Simulation summary

compound; space group; case; functional; remark; volume per atom [Å³ per atom]; measured
intermetallic NbAg; P4/mmm, no. 123; -; PBEsol; -; 16.8; -
intermetallic Y3Co4Al12; P63/mmc, no. 194; -; r²SCAN; -; 15.6; -
tin silicide Sn3Si5; Cm, no. 8; -; PBEsol; -; 24.9; -
CaZrS3 (calcium zirconium sulfide); R-3, no. 148; -; r²SCAN; -; 24.0; -
intermetallic MoAgNi2; I4/mmm, no. 139; -; TM; -; 13.1; -
TiO2-II; Pbcn; -1% biaxial strain in the (001) plane; GFN1-xTB (tight binding); -; 9.0; unstrained TiO2 (P42/mnm): volume 10.39 Å³/atom (diffraction)
Sr2Y2AgAuSe2Te4; Amm2, no. 38; -; PBEsol; -; 27.5; -
cesium rubidium arsenide Cs2RbAs2; C2/c, no. 15; -; r2SCAN+rVV10; -; 39.8; -
IrBe2; Cmcm; -; r2SCAN+rVV10; -; 10.0; -
intermetallic Fe7Au9; I4/mmm, no. 139; -; EAM (force field); "not the ground state; doubtful: it relaxed to a cell whose proportions differ from the given one's by over 8%"; 14.1; -
CsInSb3As; Pnma, no. 62; -; r²SCAN; -; 36.4; -
cesium yttrium zinc fluoride Cs2YZn3F12; R-3m, no. 166; -; r²SCAN; -; 16.5; -
yttrium scandium nitride YScN2; R3m, no. 160; -; PET-MAD-S 1.6 (machine-learned potential); -; 13.0; -
intermetallic Y2NiPd; P21/m, no. 11; -; r²SCAN; -; 21.2; -
intermetallic LaLi3Al2; P6/mmm, no. 191; uniaxially strained by +1% along [11-20]; SOGGA; -; 20.1; -
AuPF6; Fm-3m, no. 225; -; r²SCAN; -; 17.6; -